The element vanadium has an electron affinity of 51 kJ/mol. The measured electron affinity of chromium is 65 kJ/mol.